Computed values

Formula	Symmetry	System	Theory	Remark	Result	measured
M'-type europium orthotantalate	-	-	r²SCAN	-	ΔE$_{hull}$ 0.0 meV per atom; energy of cohesion 6.84 eV/atom; density 8.65 g/cc; formation energy with SOC -3.241 eV/atom	-
CaGdAgS3	C2/m	-	r²SCAN	-	density-of-states mass of conduction electrons 0.53 m_0; conduction band effective density of states N$_c$ at 300 K 9.7e+18 per cm³; splitting between the lowest CB and the next like-spin CB 0.76 eV; hole eff. mass 0.63 m_0; hole density-of-states effective mass 1.3 m_0; effective density of states in the valence band at 300 K 3.9e+19 per cm³	-
non-crystalline O$_{0.6667}$Zr$_{0.3333}$	-	Ag replacing Zr	HSE	this method failed its lab check; a learned potential made the glass	CTL standard deviation across sites, (0/-1), relative to E$_{VBM}$ 0.28 eV; CTL standard deviation across sites, (-1/-2), relative to E$_{VBM}$ 0.20 eV; CTL standard deviation across sites, (-2/-3), relative to E$_{VBM}$ 0.35 eV	-
ScCu$_9$Ga$_2$	R-3m, No. 166	-	r²SCAN	-	absolute value of eQV_zz/h at the gallium nucleus 4.48 MHz; highest pure quadrupole resonance frequency of gallium 2.24 MHz	-
YNaCs2I6	P2_1/c	-	PBEsol ΔSCF, scaled to measurement	-	est. first 4f-to-5d transition energy of Ce(III) in absorption 3.39 eV	-
CoPt(001) on top of SiGe(110)	-	-	r²SCAN+rVV10	this method failed a lab check: work of separation	work of interfacial separation 3.74 J m⁻²	-
RhPTe	P2$_1$3, No. 198	-	LDA	-	E$_f$ -0.59 eV/atom	-
Sc$_2$SnN	R-3m, No. 166	-	r²SCAN	-	density of states at the Fermi level 0.27 per eV per atom	-
indium antimonide	P4$_2$/mnm, No. 136	-	AM05	-	average volume per atom 37.1 A^3/atom	InSb (F-43m): volume 33.98 Å³/atom (diffraction)
CaY$_4$Bi$_5$	Immm, No. 71	-	r²SCAN+rVV10	-	principal component of the electric field gradient at the calcium site -0.73 ×10²¹ V/m²; asymmetry parameter of the electric field gradient at Ca 0.09; absolute value of eQV_zz/h at the calcium nucleus 0.717 MHz; highest pure quadrupole resonance frequency of calcium 0.154 MHz	-
potassium cobalt formate	P6$_3$22, No. 182	-	r²SCAN+U shifted to the HSE06 gap	-	absorption threshold for vertical transitions at α = 1 μm⁻¹ 4.94 eV; calculated absorption threshold measured from the band-gap energy 0.03 eV; absorption threshold for vertical transitions at α = 10 μm⁻¹ 6.07 eV; α at 589 nm (direct transitions only) 0.00 per μm; ideal solar cell efficiency η (thickness L = 0.5 μm, direct absorption) 0.0 %	-
ZnAl$_2$SnP$_4$	I-42m, No. 121	-	r²SCAN	without LO-TO splitting	highest optical phonon frequency at Γ 426 cm⁻¹	-